Computed values

Task: estimate the DFT-r2SCAN result for BaPdAsO6 [No. 149].
Answer: Curie point 90 K, mean-field critical temperature 134 K, asymptotic Curie temperature 134 K and spin-wave bandwidth 106 meV

Task: estimate the r2SCAN+U result for Rb2U3MoO12 [No. 12].
Answer: Curie point 32 K, mean-field critical temperature 46 K, asymptotic Curie temperature 46 K, spin-wave bandwidth 26 meV, magnon stiffness constant D 82 meV Å² and exchange stiffness constant 0.20 pJ/m

Q: What does DFT-r2SCAN give for V3Si2 [No. 127]?
A: The Curie point is 325 K, the mean-field critical temperature is 395 K, the asymptotic Curie temperature is 395 K and the spin-wave bandwidth is 489 meV.

Task: estimate the r2SCAN+U result for FrCoVF6 [No. 12].
Answer: Curie point 8.1 K, mean-field critical temperature 20 K, asymptotic Curie temperature -35 K, spin-wave bandwidth 7.3 meV, magnon stiffness constant D 36 meV Å² and exchange stiffness constant 0.10 pJ/m

Task: estimate the DFT-r2SCAN result for Sr5BiNi2O10 [No. 139].
Answer: Curie point 440 K, mean-field critical temperature 708 K, asymptotic Curie temperature 708 K and spin-wave bandwidth 1540 meV

Task: estimate the DFT-r2SCAN result for SrPdSbO6 [P312].
Answer: Curie point 122 K, mean-field critical temperature 165 K, asymptotic Curie temperature 165 K and spin-wave bandwidth 131 meV

Task: estimate the DFT-r2SCAN result for VCr3 [No. 225] (remark: may be wrong, to judge by measurements).
Answer: Curie point 2550 K, mean-field critical temperature 3500 K, asymptotic Curie temperature -6460 K and spin-wave bandwidth 805 meV

Q: What does DFT-r2SCAN give for Pd4PtCu [No. 10]?
A: The Curie point is 108 K, the mean-field critical temperature is 129 K, the asymptotic Curie temperature is 128 K and the spin-wave bandwidth is 282 meV.

Task: estimate the DFT-r2SCAN result for Nb4MnRu5 [No. 12].
Answer: Curie point 324 K, mean-field critical temperature 429 K, asymptotic Curie temperature 429 K and spin-wave bandwidth 135 meV

Task: estimate the DFT-r2SCAN result for Ti3TaMn2 [No. 123].
Answer: Curie point 459 K, mean-field critical temperature 632 K, asymptotic Curie temperature 632 K and spin-wave bandwidth 371 meV

Q: What does DFT-r2SCAN give for MoCrIr6 [P-6m2]?
A: The Curie point is 401 K, the mean-field critical temperature is 576 K, the asymptotic Curie temperature is 576 K and the spin-wave bandwidth is 424 meV.

Task: estimate the DFT-r2SCAN result for ZrMnCoSi2 [No. 119].
Answer: Curie point 763 K, mean-field critical temperature 1340 K, asymptotic Curie temperature 400 K and spin-wave bandwidth 1120 meV

Q: What does DFT-r2SCAN give for CaHfRuO6 [No. 163]?
A: The Curie point is 226 K, the mean-field critical temperature is 290 K, the asymptotic Curie temperature is 290 K and the spin-wave bandwidth is 103 meV.

Task: estimate the r2SCAN+U result for BaV3(BO3)4 [No. 1].
Answer: Curie point 57 K, mean-field critical temperature 120 K, asymptotic Curie temperature 79 K, spin-wave bandwidth 117 meV, magnon stiffness constant D 43 meV Å² and exchange stiffness constant 0.41 pJ/m

Task: estimate the DFT-r2SCAN result for BaScSi [No. 129].
Answer: Curie point 204 K, mean-field critical temperature 353 K, asymptotic Curie temperature 353 K and spin-wave bandwidth 416 meV

Task: estimate the DFT-r2SCAN result for KNiTc2O8 [No. 12].
Answer: Curie point 134 K, mean-field critical temperature 255 K, asymptotic Curie temperature 255 K and spin-wave bandwidth 228 meV

Task: estimate the DFT-r2SCAN result for LaY5In3 [No. 193].
Answer: Curie point 86 K, mean-field critical temperature 277 K, asymptotic Curie temperature 277 K and spin-wave bandwidth 155 meV

Task: estimate the DFT-r2SCAN result for VNiRuGe [No. 119].
Answer: Curie point 139 K, mean-field critical temperature 159 K, asymptotic Curie temperature 159 K and spin-wave bandwidth 111 meV

Task: estimate the r2SCAN+U+rVV10 result for V3O7 [Pmmn].
Answer: Curie point 3.6 K, mean-field critical temperature 5.1 K, asymptotic Curie temperature 5.1 K, spin-wave bandwidth 5.8 meV, magnon stiffness constant D 11 meV Å² and exchange stiffness constant 0.04 pJ/m
As measured, V3O7 (C2/c) has a Curie-Weiss temperature of 10 K (uncertainty 5 K, V2O5 susceptibility subtracted).

Task: estimate the DFT-r2SCAN result for Sc4FeAu3 [No. 123].
Answer: Curie point 567 K, mean-field critical temperature 1080 K and asymptotic Curie temperature 1080 K

Task: estimate the r2SCAN+U result for MgCoMn3O8 [C2/m].
Answer: Curie point 31 K, mean-field critical temperature 65 K, asymptotic Curie temperature 63 K, spin-wave bandwidth 17 meV, magnon stiffness constant D 4.1 meV Å² and exchange stiffness constant 0.12 pJ/m

Task: estimate the DFT-r2SCAN result for La10Sn3Te3 [No. 189].
Answer: Curie point 162 K, mean-field critical temperature 363 K, asymptotic Curie temperature 363 K and spin-wave bandwidth 383 meV

Task: estimate the r2SCAN+U result for LiCaWF8 [No. 82].
Answer: Curie point 0.20 K, mean-field critical temperature 0.26 K, asymptotic Curie temperature 0.26 K, spin-wave bandwidth 0.22 meV, magnon stiffness constant D 0.69 meV Å² and exchange stiffness constant 0.00 pJ/m

Q: What does DFT-r2SCAN give for Sc2Ir2O7 [No. 227]?
A: The Curie point is 140 K, the mean-field critical temperature is 296 K, the asymptotic Curie temperature is 296 K and the spin-wave bandwidth is 222 meV.

Q: What does DFT-r2SCAN give for Mn5Ge3B [No. 193]?
A: The Curie point is 971 K, the mean-field critical temperature is 1690 K, the asymptotic Curie temperature is 1640 K and the spin-wave bandwidth is 645 meV.

Task: estimate the DFT-r2SCAN result for RhPd4Pt4 [No. 139].
Answer: Curie point 508 K, mean-field critical temperature 630 K, asymptotic Curie temperature 533 K and spin-wave bandwidth 931 meV

Q: What does r2SCAN+U give for WSi2O6 [No. 15]?
A: The Curie point is 11 K, the mean-field critical temperature is 25 K, the asymptotic Curie temperature is 25 K, the spin-wave bandwidth is 12 meV, the magnon stiffness constant D is 11 meV Å² and the exchange stiffness constant is 0.08 pJ/m.

Q: What does DFT-r2SCAN give for Ba2ZnRuO6 [Fm-3m]?
A: The Curie point is 121 K, the mean-field critical temperature is 160 K, the asymptotic Curie temperature is 160 K and the spin-wave bandwidth is 60 meV.

Task: estimate the r2SCAN+U result for MnSbO4 [No. 60].
Answer: Curie point 68 K, mean-field critical temperature 120 K, asymptotic Curie temperature 120 K, spin-wave bandwidth 32 meV, magnon stiffness constant D 25 meV Å² and exchange stiffness constant 0.60 pJ/m

Q: What does DFT-r2SCAN give for ScMnP [No. 189]?
A: The Curie point is 775 K, the mean-field critical temperature is 1150 K, the asymptotic Curie temperature is 1150 K and the spin-wave bandwidth is 394 meV.

Q: What does DFT-r2SCAN give for Nb3Cr2Ru [No. 123]?
A: The Curie point is 294 K, the mean-field critical temperature is 355 K and the asymptotic Curie temperature is 355 K.

Q: What does DFT-r2SCAN give for AgCrSe2 (silver chromium diselenide) [No. 164]?
A: The Curie point is 167 K, the mean-field critical temperature is 282 K, the asymptotic Curie temperature is 282 K, the spin-wave bandwidth is 74 meV, the magnon stiffness constant D is 82 meV Å² and the exchange stiffness constant is 1.2 pJ/m.
As measured, AgCrSe2 (R3m) has a Curie-Weiss temperature of 75 K (from the magnetic susceptibility, on a single crystal).